Calculated properties

hcp Fe (P63/mmc), +2.25% shear strain between [0001] and [1-100] by PBEsol+DMFT => γel 4.240 mJ/(mol K²) [lab value: unstrained Fe (α, Im-3m): Sommerfeld coefficient 5.02 mJ/(mol K²) (low temperature)]
Sc6C2Se3S (C2/m) by r2SCAN meta-GGA => E_hull 0.0 meV atom⁻¹, energy of cohesion 5.78 eV per atom, N(EF) 0.34 per eV per atom, bare Sommerfeld coefficient 9.7 mJ/(mol K²), crystal density 4.52 g/cm³
CaBa3 (Fm-3m) by DFT (PBEsol) => lowest zone-center optical phonon frequency (negative if imaginary) 63.30 1/cm, directionally averaged linear coefficient of thermal expansion (CTE) at 300 K 18.83 ppm/°C, macroscopic Grüneisen parameter at 300 K 0.728, Cp at 300 K 104.52 J/(mol K), standard entropy at 298.15 K 235.20 J/(mol K)
HgTe (P3221) by DFT (PBEsol) => lowest zone-center optical phonon frequency (negative if imaginary) 20.66 1/cm, directionally averaged linear coefficient of thermal expansion (CTE) at 300 K 22.89 ppm/°C, linear thermal expansion coefficient perpendicular to the c axis at 300 K 25.11 ppm/°C, linear thermal expansivity along c at 300 K 18.43 ppm/°C, macroscopic Grüneisen parameter at 300 K 1.561, Cp at 300 K 50.66 J/(mol K) [lab value: HgTe (F-43m): linear thermal expansion coefficient 4.6 10⁻⁶/K (300 K), linear thermal expansion coefficient 4.7 10⁻⁶/K (300 K, handbook value); HgTe (coloradoite, F-43m): heat capacity 54.8 J/(mol K) (298 K); HgTe (zincblende, F-43m): linear thermal expansion coefficient 4 10⁻⁶/K (300 K), Grüneisen parameter -1.2 (low-temperature limit, from thermal expansion)]